Simulation summary

SCAN run on Bi2MnTe4 (R-3m) finished: spin magnetic moment μ_S on the manganese atom = 4.42 μ_B; vs experiment: ordered moment = 4.04 μB (for Mn, 10 K, neutron powder diffraction)